Calculated properties

According to r²SCAN, orthorhombic Co1 Ge1 Th1 in #62 has a bulk modulus of 96 GPa.
At the r2SCAN+rVV10 level, cubic Ta3Al2C(100) on an orthorhombic Si2CN4(100) substrate (remark: this method failed a lab check: work of separation) shows a work of separation of 2.11 J/m².
According to r²SCAN, rhombohedral In6 Se7 in #166 has a density of 6.14 g/cm³, an energy above competing phases of 81 meV/atom, a cohesive energy of 3.07 eV/atom and a states at Fermi level of 0.14 per eV per atom.
At the r²SCAN level, trigonal Mg1 Pd3 Sc2 in #164 shows an absorption of a small sphere in water (400 to 700 nm) of 33 μm²/μm³ and an absorption of a small sphere in water (700 to 1350 nm) of 3.8 μm²/μm³.
According to r²SCAN, hexagonal Ba1 La4 O13 Si3 in #173 has an elastic constant (C11) of 193 GPa, an elastic constant (C12) of 85.4 GPa, an elastic constant (C13) of 82.1 GPa, an elastic constant (C33) of 206 GPa and an elastic constant (C44) of 50.6 GPa.
According to r²SCAN, Sr2RhAu in P21/m has an absorption of a small sphere in water (400 to 700 nm) of 20 μm²/μm³ and an absorption of a small sphere in water (700 to 1350 nm) of 6.2 μm²/μm³.
At the r2SCAN+rVV10 on a learned potential's paths level, As migration by the interstitial mechanism in CuAu-ordered Ga2SbAs in P-4m2 (path: the easiest that leads in all three directions) shows a migration barrier in all three directions of 1.81 eV.
At the HSE06+BSE level, monoclinic Ca1 O4 W1 in #13 (ε_biax = +1.6% in the (100) plane, all other strains zero) shows a binding energy of the lowest direct exciton of 1.378 eV, an energy of the lowest bright exciton of 3.661 eV and a refractive index at 589 nm with excitons of 2.111. When unstrained Ca1 O4 W1 (I41/a) is measured, the refractive index is 1.94 (at 420 nm).
According to PBEsol, tetragonal As2 Si1 Zn1 in #122 (constrained to the SnSiAs2 lattice) has a computed band gap of 0.00 eV. As measured, unstrained As2 Si1 Zn1 (chalcopyrite, I-42d) has a band gap of 1.7 eV (300 K, direct).
At the r²SCAN level, fluorite-type PtSn2 in Fm-3m (remark: metallic, and in good metals electrons carry most of the heat) shows an electronic thermal conductivity by Wiedemann Franz at 300 K of 63 W/(m K), a bulk over shear modulus of 3.72, a longitudinal sound speed of 3.69 km/s, a transverse sound speed of 1.64 km/s, a mean sound speed of 1.85 km/s, a Debye temperature of 195 K and a minimum lattice thermal conductivity of 0.48 W/(m K).
At the r²SCAN level, Sc6Fe2In in Immm shows a states at the Fermi level of 0.82 per eV per atom.
According to AM05, LiAlSe2 in P-3m1 has a formation energy of -1.01 eV/atom.
According to r2SCAN+U, orthorhombic Br5 Rb2 U1 in #62 has a mean Bader charge (Rb) of 0.86 e, a mean Bader charge (U) of 2.04 e and a mean Bader charge (Br) of -0.75 e.
At the r²SCAN level, bixbyite In2O3 in #206 shows a static dielectric constant of 10.6.
According to r²SCAN, osmium-189 Mössbauer spectra of tetragonal H7 Os1 Rb3 in #136 has an isomer shift against a source of ¹⁸⁹Ir (Os) of 0.06 mm/s.
At the HSE06 level, monoclinic Ge1 O4 Zr1 in #12 (constrained to the TiGeO4 lattice) shows a mean distance to the nearest neighbour of 1.848 Å and a mean distance from the Zr site to its 6 nearest neighbours of 1.994 Å.
According to r2SCAN+U, orthorhombic Fe2 O4 Si1 in #62 has a rms displacement at 298 K (Fe, a) of 0.082 Å, a rms displacement at 298 K (Fe, b) of 0.076 Å, a rms displacement at 298 K (Fe, c) of 0.076 Å, a rms displacement at 298 K (Si, a) of 0.070 Å, a rms displacement at 298 K (Si, b) of 0.072 Å and a rms displacement at 298 K (Si, c) of 0.059 Å.
At the r²SCAN level, CsSiSe3 in P-1 shows a formation energy of -0.87 eV/atom.
At the r2SCAN+U level, triclinic O5 P1 Sn1 V1 in #2 (calculated at 600 K) shows a lattice thermal conductivity within one 100 nm grain (a) of 1.4 W/(m K), a lattice thermal conductivity within one 100 nm grain (b) of 1.5 W/(m K) and a lattice thermal conductivity within one 100 nm grain (c) of 1.3 W/(m K).
At the HSE06 level, LiCaH3 in R-3c shows a computed least direct gap of 3.59 eV.
At the r2SCAN+rVV10 level, cubic ZnGa2O4(111) on an orthorhombic InS(101) substrate shows a work of separation of 1.85 J/m², a shortest distance across of 2.14 Å and an interface dipole of -1.23 eV.
According to r2SCAN with spin–orbit coupling, negative charge carriers (e⁻) in monoclinic Ge1 Ir1 Te1 in #14 (remark: The undoped crystal's own electrons and holes change the coefficient by 10 μV/K or more up to 10¹⁸ per cm³ at 900 K, and the second set's often at heavier doping and lower temperature too. Those values hang on the gap, and on giving electrons and holes the same relaxation time. r2SCAN usually makes a gap too narrow. HSE06 gives these bands a gap of 1.32 eV) has a highest power factor over relaxation time (300 K) of 28 ×10¹⁰ W/(m K² s), a highest power factor over relaxation time (600 K) of 57 ×10¹⁰ W/(m K² s) and a highest power factor over relaxation time (900 K) of 73 ×10¹⁰ W/(m K² s).
At the r²SCAN level, tetragonal Co8 Cu9 Se16 in #121 shows a lowest optical vibration at Γ of 41 cm⁻¹ and a highest vibration at Γ, without the longitudinal shift of 276 cm⁻¹.
At the r2SCAN+U level, Mn3O5(OH) in Cm shows an effective density of valence states at 300 K of 1.1e+20 per cm³, a distance to the next valence band of its spin of 0.33 eV and a distance to the valence top of the other spin of 0.71 eV.
According to r2SCAN with HSE06 band edges, Mo_i in orthorhombic Lu2 Mo3 O12 in #60 (in the growth limit that most favours this defect) has a formation energy with Fermi level at valence band top (charge -1) of 10.50 eV and a formation energy with Fermi level at valence band top (charge -2) of 16.25 eV.
According to r²SCAN, monoclinic Ni3 P2 Sc1 in #12 has a shear modulus of 84.2 GPa, a Young's modulus of 219 GPa, a Poisson ratio of 0.30, a density of 6.27 g/cm³, a hydrostatic bulk modulus of 181 GPa and a universal anisotropy index of 0.17.
At the vdW-DF-cx level, HgF in I4/mmm (at 1.5 GPa) shows a lowest optical phonon at the zone centre (negative if imaginary) of 45.08 cm⁻¹.
At the r²SCAN level, hexagonal Ga2 Mn6 Sn4 Y1 in #191 shows a states at the Fermi level of 0.41 per eV per atom.
According to r2SCAN50, GaAl3As2Sb2 in Cm has a computed band gap of 3.17 eV.
At the r2SCAN+U level, trigonal Ag1 Cl6 Np1 Rb1 in #163 shows a nearest neighbours (Np–Cl) of 2.63 Å, a nearest neighbours (Ag–Cl) of 2.76 Å and a nearest neighbours (Rb–Cl) of 3.30 Å.
According to vdW-DF-cx, CsCl-type LaAg has a volume of 26.5 Å³/atom. As measured, it has a volume of 26.58 Å³/atom (diffraction).
According to r2SCAN+U, monoclinic Mo1 O6 Sr2 Ta1 in #14 has a net magnetic moment of 0.00 μB/atom.